Calculated properties

Calculations on ScInS2 (space group P63/mmc) with MACE-MPA-0 (machine-learned potential) yield a cell volume per atom of 22.9 Å3/atom.

With PET-MAD-S 1.6 (machine-learned potential), we obtain for Ti2Au2C (space group R-3m) a cell volume per atom of 14.7 Å3/atom.

With r²SCAN, we obtain for GeSe2 (space group I-42d) a cell volume per atom of 28.2 Å3/atom.

With GGA-PBEsol, we obtain for ordered Cs2Se0.5Te0.5 (space group P4/mmm) a cell volume per atom of 52.1 Å3/atom.

Calculations on Y4InSe2S (space group I4/mmm) with GGA-PBEsol yield a cell volume per atom of 23.8 Å3/atom.

Calculations on delafossite PdCoO2 (space group R-3m) with r²SCAN yield a cell volume per atom of 10.2 Å3/atom.

With GGA-PBEsol, we obtain for CsLaRu4As4 (space group P4/mmm) a cell volume per atom of 21.1 Å3/atom.

Calculations on Ba2AuSi (space group R3m) with r²SCAN yield a cell volume per atom of 39.5 Å3/atom.

Calculations on ordered W0.5Mo0.5Se1.5S0.5 (space group P3m1) with rev-vdW-DF2 yield a cell volume per atom of 19.9 Å3/atom.

With HSE, we obtain for NaLi2Rh3S6 (space group R-3) (-0.8% uniaxial strain along [0001]) a cell volume per atom of 16.3 Å3/atom.

Calculations on Cd2SCl2 (space group P-3m1) with HSE06+D3 yield a cell volume per atom of 22.3 Å3/atom.

With r²SCAN, we obtain for Ge3Pb6C (space group R3m) a cell volume per atom of 31.2 Å3/atom.

Calculations on ordered Sn0.25Si0.75 (space group Cmcm) with WC yield a cell volume per atom of 23.2 Å3/atom.

With SevenNet-0 (machine-learned potential), we obtain for CrIr3Ru2 (space group Amm2) (-1.5% uniaxial strain along [010]) a cell volume per atom of 13.8 Å3/atom.

With r²SCAN, we obtain for Y8Al3Ge9 (space group C2/m) a cell volume per atom of 21.4 Å3/atom.

Calculations on Sr2VO3 (space group P-3m1) with r²SCAN (remark: not the ground state) yield a cell volume per atom of 14.2 Å3/atom.

With r²SCAN, we obtain for Y4Ni2Ru2Ga (space group Cm) a cell volume per atom of 20.0 Å3/atom.

Calculations on Mg16Al12Sb (space group Cm) with r²SCAN yield a cell volume per atom of 19.9 Å3/atom.

When BaTiO3 (R3m) is measured, the volume is 12.84 Å³/atom (diffraction). With r²SCAN, we obtain for BaTiO3 (space group I4/m) a cell volume per atom of 15.3 Å3/atom.

With r2SCAN+rVV10, we obtain for C18H11N3O2 (space group P1) a cell volume per atom of 10.2 Å3/atom.

Calculations on ScAgSe2 (space group R-3m) with r²SCAN yield a cell volume per atom of 22.0 Å3/atom.

With PET-MAD-S 1.6 (machine-learned potential), we obtain for ordered BeCd0.25Zn0.75Te2 (space group P3m1) a cell volume per atom of 26.4 Å3/atom.

With MACE-MPA-0 (machine-learned potential), we obtain for In2CuCrS4 (space group Amm2) a cell volume per atom of 23.3 Å3/atom.

With MS0, we obtain for KClF (space group I4/mmm) a cell volume per atom of 22.2 Å3/atom.